Q: What does DFT (r2SCAN) give for NaCl-type LuS?
A: The average Bader volume of Lu is 14.1 Å³ and the average Bader volume of S is 24.4 Å³.

Q: What does DFT (r2SCAN) give for the (011) surface of DyCr6Ge6 in Amm2 (ending in 2 Ge over 2 Cr)?
A: The electron work function is 4.63 eV.

Q: What does DFT (r2SCAN) give for Ag3Se2 in P-421m, no. 113?
A: The elastic constant C11 is 74.4 GPa, the elastic constant C12 is 44.5 GPa, the elastic constant C13 is 56.5 GPa, the elastic constant C33 is 81.2 GPa, the elastic constant C44 is 9.1 GPa and the elastic constant C66 is 11.5 GPa.

Q: What does DFT (r2SCAN) give for YAgIn5 in P4/mmm, no. 123?
A: The bulk modulus is 59 GPa.

Q: What does DFT (r2SCAN) give for a substitutional Zn impurity at the Cu site in BaYCuTe3 in Cmcm, no. 63 (dopant: Zn, 16.7%)?
A: The calculated maximum bandgap in the neighbourhood of the Fermi energy is 0.888 eV and the calculated gap between the highest occupied and lowest unoccupied levels is 0.000 eV.

Q: What does DFT (r2SCAN) give for CoAl2 in Fd-3m, no. 227?
A: The volume per atom is 13.0 Å³/atom.

Q: What does DFT (r2SCAN) give for Ho-124 (Ba2HoCu4O8)?
A: The Ba-site Vzz is 10.6 ×10²¹ V/m², the asymmetry parameter of the electric field gradient at Ba is 0.61, the magnitude of CQ(Ba) is 60.7 MHz and the highest pure quadrupole resonance frequency of barium is 32.2 MHz.

Q: What does DFT (r2SCAN) give for Hf3CrCo8 in R3m, no. 160?
A: The ΔEf is -0.20 eV/atom.

Q: What does r2SCAN+rVV10 give for Ca2IBr3 in R-3m, no. 166?
A: The calculated bandgap is 4.37 eV.

Q: What does DFT (r2SCAN) give for TaNiGa in F-43m, no. 216?
A: The directionally averaged hole effective mass (harmonic mean) is 0.221 mₑ.

Q: What does r2SCAN+rVV10 give for Sr3Y4S8 in C2/m, no. 12?
A: The Sr 4d PDOS at EF (states/eV/Sr atom) is 0.22, the Y 4d PDOS at EF (states/eV/Y atom) is 0.61 and the S 3p PDOS at EF (states/eV/S atom) is 0.038.

Task: estimate the DFT-PBEsol result for KNaNb2O6 in R3m, no. 160.
Answer: polycrystalline shear modulus in the Voigt-Reuss-Hill approximation 28.85 GPa, VRH Young's modulus 81.09 GPa, C11 240.4 GPa, C12 112.6 GPa, C13 87.87 GPa and C33 231.5 GPa
Experimentally, K0.5Na0.5NbO3 (alloy, Amm2) has a Young's modulus of 102 GPa (298 K, poled ceramic, constant field). Experimentally, KNaNb2O6 (alloy, Amm2) has a shear modulus of 54.6 GPa (ultrasonic interferometry at 2.7-10.8 GPa).

Task: estimate the r2SCAN with HSE06 band edges result for an O-site vacancy in Cd2(SO4)(OH)2 in C2/c, no. 15 (8f site at (0.18, 0.13, 0.8), most favorable growth conditions for the defect) (remark: further charges may be stable).
Answer: defect formation energy at mid-gap 1.62 eV

Q: What does r2SCAN + SOC give for electrons in vacancy-ordered double perovskite Rb2PdBr6 in Fm-3m, no. 225 (remark: The undoped crystal's own electrons and holes change the coefficient by 10 μV/K or more up to 10¹⁸ per cm³ at 600 K and up to 10¹⁹ at 900 K, and the second set's often at heavier doping and lower temperature too. Those values hang on the gap, and on giving electrons and holes the same relaxation time. r2SCAN usually makes a gap too narrow. HSE06 gives these bands a gap of 1.22 eV)?
A: The maximum PF/τ at room temperature is 7.8 ×10¹⁰ W/(m K² s), the maximum PF/τ at 600 K is 20 ×10¹⁰ W/(m K² s) and the maximum PF/τ at 900 K is 31 ×10¹⁰ W/(m K² s).

Q: What does rev-vdW-DF2 give for Ge2SeS in Pm, no. 6?
A: The ΔEf is -0.27 eV/atom.

Task: estimate the DFT-PBEsol result for Sn3GeO8 in P-4m2, no. 115 (-2% isotropic strain within the (110) plane) (remark: without LO-TO splitting).
Answer: highest optical phonon frequency at Γ 771 cm-1

Q: What does PET-OMAD-S (machine-learned potential) give for Ir2CuZn3 in P2/m, no. 10?
A: The volume per atom is 13.1 Å³/atom.

Q: What does PET-OMAD-S (machine-learned potential) give for Ba2SrAs2 in P-3m1, no. 164 (+1.5% isotropic strain within the (0001) plane) (remark: without LO-TO splitting)?
A: The highest optical phonon frequency at Γ is 135 cm-1.

Task: estimate the r2SCAN+rVV10 result for CH6ClNO in Pbcm.
Answer: magnitude of CQ(Cl) 7.21 MHz and highest pure quadrupole resonance frequency of chlorine 3.62 MHz

Q: What does HSEsol give for a neutral Mo vacancy in NbMoO4 in I-4m2 (30-atom cell) (remark: doubtful: the run may have ended in a false, metastable or unconverged electronic or spin state)?
A: The electronic DOS in a window of about ±0.4 eV centered on the Fermi energy is 0.274 states/eV per atom.

Task: estimate the DFT (r2SCAN) result for YNi3Ga2 in P6/mmm, no. 191.
Answer: elastic constant C11 214 GPa, elastic constant C12 87.7 GPa, elastic constant C13 99.5 GPa, elastic constant C33 259 GPa and elastic constant C44 64.2 GPa

Q: What does hybrid DFT (HSE06) give for an O-site vacancy in glassy Nb0.2857O0.7143 (⟨…⟩ over sites) (remark: this method missed its lab check; a learned potential made the glass; only 2 of 6 sites gave a value)?
A: The vertical transition level (0 → +1) relative to the valence band maximum is 2.35 eV and the energy separation from the vertical 0 → +1 level up to the conduction band edge is 1.97 eV.

Task: estimate the DFT (r2SCAN) result for SrPd2Zn5 in Immm.
Answer: magnitude of CQ(Pd) 32.7 MHz and highest pure quadrupole resonance frequency of palladium 9.63 MHz

Task: estimate the DFT (r2SCAN) result for CuAuZnGeSe4 in I-4.
Answer: lowest ω_opt(Γ) (< 0 if imaginary) 14.47 cm-1